r2SCAN gives CaLa2Co (R-3m) a compression modulus of 23 GPa. r2SCAN predicts that LaW₂Si₂C (P4/mmm, no. 123) has a compression modulus of 187 GPa. r2SCAN predicts that Pd3AuB (Amm2) has a compression modulus of 169 GPa. r2SCAN gives Au₃ScO₆ (P1̄, no. 2) a compression modulus of 119 GPa. PBEsol predicts that TaNbMoMn (F4̄3m, no. 216) has a compression modulus of 239 GPa. In the lab, NaCl (Fm-3m) shows a bulk modulus of 23.8 GPa (302 K, ultrasonic). PBE0 gives rock-salt NaCl (Fm-3m) a compression modulus of 25 GPa. r2SCAN+rVV10 gives BiGaO3 (R-3) a compression modulus of 51 GPa. r2SCAN+rVV10 predicts that CrSn₃Se₆ (R3, no. 146) has a compression modulus of 58 GPa. r2SCAN gives NaSrLaF₆ (P3, no. 143) a compression modulus of 71 GPa. Experiment gives Sn (Fd-3m) a bulk modulus of 43 GPa (diamond cubic (alpha)). rev-vdW-DF2 gives alpha-Sn a compression modulus of 38 GPa. PBEsol predicts that TiNbIr₆ (P4/mmm, no. 123) has a compression modulus of 336 GPa. Experiment gives YTiO3 (orthorhombic perovskite (GdFeO3 type), Pnma) a bulk modulus of 163 GPa (295 K, synchrotron powder XRD in diamond-anvil cell). r2SCAN+U predicts that YTiO3 (Pnma) has a compression modulus of 144 GPa. r2SCAN gives CaIrTeO₆ (P3̄1c, no. 163) a compression modulus of 113 GPa. r2SCAN gives Ca₅In₂Sn (I4/mcm, no. 140) a compression modulus of 30 GPa. PET-OMat-S (machine-learned potential) gives NbNi₂Si₂ (I4/mmm, no. 139) a compression modulus of 190 GPa. r2SCAN+U gives tetragonal La₂CoO₄ (I4/mmm, no. 139) a compression modulus of 153 GPa.